First-principles data

According to r2SCAN meta-GGA, beta1-Cu3Al in Fm-3m has a relative increase in electrical resistivity with temperature at 300 K of 0.36 % per K, a specific electrical resistance at 77 K of 0.81 μΩ cm, a ρ_wire (8 nm, 300 K, best of three axes) of 12 μΩ cm, a current-weighted carrier mean free path ℓ (300 K) of 17 nm, a Drude relaxation time at 300 K of 13 fs and an electronic thermal conductivity κe at 300 K estimated using the Wiedemann-Franz law of 170 W/mK. At the r2SCAN meta-GGA level, alpha-LiSiON shows a principal component of the electric field gradient at the oxygen site of 4.31 ×10²¹ V/m², a (Vxx − Vyy)/Vzz at the O site of 0.18, an absolute value of eQV_zz/h at the oxygen nucleus of 2.67 MHz, a position of the highest-frequency peak in the oxygen NQR spectrum of 0.795 MHz, a principal component of the electric field gradient at the nitrogen site of -3.60 ×10²¹ V/m² and a (Vxx − Vyy)/Vzz at the N site of 0.01. According to r2SCAN meta-GGA, WMg2B6 in P6/mmm has a principal component of the electric field gradient at the boron site of 1.04 ×10²¹ V/m², a (Vxx − Vyy)/Vzz at the B site of 0.24, an absolute value of eQV_zz/h at the boron nucleus of 1.02 MHz and a position of the highest-frequency peak in the boron NQR spectrum of 0.514 MHz. At the r2SCAN meta-GGA level, Pt4Rh3Cr2 in C2/m shows a Fermi-level DOS including spin-orbit effects of 1.13 per eV per atom and an atomization energy per atom with SOC of 5.04 eV per atom. According to r²SCAN+rVV10, C16H18CuO10 in P-1 has a H–O nearest-neighbor distance of 0.99 Å, a H–C nearest-neighbor distance of 1.08 Å, a C–O nearest-neighbor distance of 1.23 Å, a minimum C–C interatomic distance of 1.38 Å and a Cu–O nearest-neighbor distance of 1.94 Å. According to r2SCAN meta-GGA, NASICON-type RbHf2P3O12 has a B/G of 2.32, a vl of 6.64 km s⁻¹, a S-wave velocity VS of 3.47 km s⁻¹, a vm of 3.88 km s⁻¹, a Debye temperature (ΘD) of 472 K and a κL,min of 1.3 W/mK. At the SevenNet-l3i5 (machine-learned potential) level, ZnPb4SeTe4 in I4/mmm shows an average volume per atom of 33.6 Å^3/atom. According to r²SCAN+rVV10, Cs3GeTe3 in C2/c has an elastic constant C44 of 5.9 GPa, an elastic constant C55 of 10.2 GPa, an elastic constant C66 of 10.0 GPa, an elastic constant C15 of -2.0 GPa, an elastic constant C25 of 1.7 GPa and an elastic constant C35 of -1.4 GPa. According to r²SCAN-L, HgPbSe2 in P3m1 has an orientationally averaged effective hole mass (harmonic average) of 0.730 mₑ. At the r2SCAN meta-GGA level, ReHfNa2O6 in I4/m shows a Hf 5d partial density of states at the Fermi level per eV per Hf atom of 0.31, a Re 5d partial density of states at the Fermi level per eV per Re atom of 1.37 and an O 2p partial density of states at the Fermi level per eV per O atom of 0.11. At the r2SCAN meta-GGA level, PtCaAs2O8 in C2/m ((001) plane strained biaxially by +2%, remaining dimensions unchanged) shows a lowest zone-center optical phonon frequency (negative if imaginary) of 74.14 cm⁻¹, a one-third of the trace of the high-frequency dielectric tensor of 3.965 and an isotropically averaged refractive index n(λ → ∞) of 1.991. At the r2SCAN meta-GGA level, Tl5CdLi6 in Immm shows an imaginary part of the interband dielectric function at 3 eV of 3.0 and an imaginary part of the interband dielectric function at 5 eV of 3.9. According to HSE06 hybrid DFT, C22H40N14S4 in P-1 has a computed minimum vertical gap between the valence and conduction bands of 3.89 eV and a computed band-gap energy (incl. SOC) of 3.87 eV. At the r2SCAN meta-GGA level, Al4CaO7 in Pmn2_1 (remark: signs depend on the cell's orientation) shows an ionic Pockels tensor component r33^ion of 3.82 pm/V, an ionic Pockels tensor component r51^ion of 1.24 pm/V, an ionic Pockels tensor component r23^ion of 0.91 pm/V, an ionic Pockels tensor component r13^ion of 0.63 pm/V and an ionic Pockels tensor component r42^ion of -0.01 pm/V. According to r²SCAN+U, Mn2V4O9 in C2/c has a net magnetization of 1.20 T and a spin polarization of the density of states at the Fermi level of 100 %. At the r2SCAN meta-GGA level, LiB15 in Imma shows a resistivity × MFP, worst axis of 313 ×10⁻¹⁶ Ω m². According to PET-OMat-S+D3(BJ) (machine-learned potential), TlLiC in F-43m has a lowest zone-center optical phonon frequency (negative if imaginary) of 327.6 cm⁻¹. At the r2SCAN meta-GGA level, Ba2Au7Ge in P-4m2 shows a computed band-gap energy (incl. SOC) of 0.00 eV. According to SevenNet-l3i5 (machine-learned potential), Zr2PtNi in Pmn21 has a B0 of 151 GPa. At the r2SCAN meta-GGA level, Co21Ge2B6 in Fm-3m shows an average volume per atom of 9.7 Å^3/atom. At the r2SCAN meta-GGA level, AlCu2Ti in P4/mmm shows an average volume per atom of 13.7 Å^3/atom. Measurements on AlCu2Ti (Fm-3m) find a volume of 13.66 Å³/atom (diffraction). At the r2SCAN meta-GGA level, the neutral point defect V_Mn (14-fold site) in Ga4Mn3 in R-3m (supercell size: 28 atoms) shows a DOS within ~0.4 eV of EF of 0.511 states/eV per atom, a spin polarization around the Fermi energy of -29.09 %, a net spin magnetization integrated over the cell of 35.55 μ_B and a maximum spin magnetic moment on a single atom of 3.562 μ_B. According to DFT (PBEsol), Ba2Cu3Se5 in Cmmm has a D_calc of 5.445 g cm⁻³, an average nearest-neighbor distance of 2.538 Å, a unit cell dimension a of 4.826 Å, a unit-cell edge length b of 24.52 Å, a lattice parameter c of 4.434 Å and an average first-shell bond length around the Se site of 2.404 Å. According to r²SCAN+rVV10, SnNaS2 in R-3m has a D_calc of 3.95 g cm⁻³, an energy relative to competing phases of 88 meV/atom, an atomisation energy per atom of 3.52 eV per atom and a DOS(EF) of 0.55 per eV per atom. According to r2SCAN meta-GGA, the (121) surface of perovskite FeCaO3 in Pnma has a surface energy per unit area of 0.98 J m-2. At the r2SCAN meta-GGA level, Cu9Pt2Pd in P4/mmm shows an average volume per atom of 12.5 Å^3/atom. At the r2SCAN meta-GGA level, TiRb2F6 in P6_3mc shows a Fröhlich electron-phonon coupling parameter for holes of 21.6 and a mean energy of the longitudinal polar phonons of 35 meV. According to r2SCAN meta-GGA, TiMoGe in Pnma has an unscreened free-electron (Drude) plasma energy of 3.23 eV, a lowest principal unscreened plasma frequency of 2.92 eV, a ħω of the lowest plasmon of 20.26 eV, a total solar absorptance of an opaque surface of 44 %, a visible transmittance T_vis at a film thickness of 10 nm of 19 % and a spectral width of the hyperbolic regime of 0.00 eV. According to r2SCAN meta-GGA, In2Pd2Mg in P4/mbm has a real part ε1 of the complex permittivity for 633 nm light of -6.3 and an ε″(633 nm) of 28. According to r2SCAN meta-GGA, In3Au4Ba in P4/mmm has an intraband plasma frequency of 5.03 eV, an rms electron group velocity at EF of 8.14 ×10⁵ m/s, an interconnect figure of merit ρλ of 16.8 ×10⁻¹⁶ Ω m², a plasma frequency along the direction where it is lowest of 3.94 eV, a largest principal value of ωp of 5.49 eV and a ρλ product along the best axis of 14.5 ×10⁻¹⁶ Ω m². At the r²SCAN+U level, the (110) surface of SnVO4 in Cmmm (ending in O over Sn, from the bulk band edges) shows a conduction band minimum below the vacuum level of 6.39 eV. According to r²SCAN+U, Fe2P3O12 in R-3c has an iron phonon band centre of 202 cm⁻¹, a phosphorus phonon band centre of 517 cm⁻¹ and an oxygen phonon band centre of 451 cm⁻¹.